At the r2SCAN level, L10 AuCu (+1.5% biaxial strain in the (001) plane, other dimensions held) shows a DOS near E_F (about ±0.2 eV) of 0.293 states/eV per atom, an average v_F of 11.94 10⁵ m/s, a polarization-averaged intraband plasma energy of 8.820 eV, a bare in-plane plasma frequency ω_p,ab of 8.980 eV, a c-axis unscreened plasma energy of 8.491 eV and a bulk resistivity × MFP, directional mean of 7.907 10⁻¹⁶ Ω m².
At the PBEsol level, GaBAsSb (space group R3m) (+2.4% biaxial strain in the (0001) plane) shows an atomic volume of 21 Å^3/atom.
At the r²SCAN, of the electrons alone, at long wavelengths level, palmierite-type Ba3Nb2O8 (space group #166) shows a refractive index of 1.886 and a linear birefringence of 0.030.
According to r2SCAN, potassium tetrabromopalladate (space group #123) (+3% uniaxial strain along [001]) has a strain energy per atom of 1.636 meV atom⁻¹ and a uniaxial tensile stress (negative in compression) of 0.552 GPa.
At the r2SCAN level, L12 TiCo3 (space group #221) shows a net spin moment of 0.7 μB per atom.
In the lab, unstrained Cu2O (cuprite, Pn-3m) shows a band gap of 2.17 eV. At the GW (G₀W₀@PBEsol) level, cuprite dicopper oxide (+1.5% uniaxial strain along [001], other dimensions held) shows a computed direct band gap of 1.314 eV.
According to revPBE, B2 RhY (space group #221) has a polarization-averaged intraband plasma energy of 4.404 eV and a bulk resistivity × MFP, directional mean of 14.38 10⁻¹⁶ Ω m².
At the Tersoff (force field) level, Ge5Si (space group P3m1) (+2.25% biaxial strain in the (11-20) plane) shows a strain energy per atom of 12.07 meV atom⁻¹ and a ⟨σ_∥⟩ (tension positive) of 3.728 GPa.
At the r2SCAN level, 3R-calcium disilicide (space group #166) (at 1 GPa) shows a DOS near E_F (about ±0.2 eV) of 0.190 states/eV per atom and an average v_F of 4.010 10⁵ m/s.
At the r²SCAN+rVV10 level, Ge1 Na1 Ni2 O6 (space group #12) (remark: the magnetic order is undecided) shows a net spin moment of 0.1 μB per atom.
At the LDA level, the (010) surface of Cu5 Ni1 (space group #12) (11.3 Å film) shows a work function of 4.9 eV.
According to r²SCAN+rVV10, Ca1 S2 Sn1 (space group #129) has a net spin moment of 0.0 μB per atom.